Calculated properties

rutile GeO2 (space group P4_2/mnm)
functional: PBEsol
atomic volume: 9.4 A^3/atom
observed: volume 9.26 Å³/atom (diffraction)

Al3CuRh4 (space group Im-3m)
functional: r2SCAN
atomic volume: 13.0 A^3/atom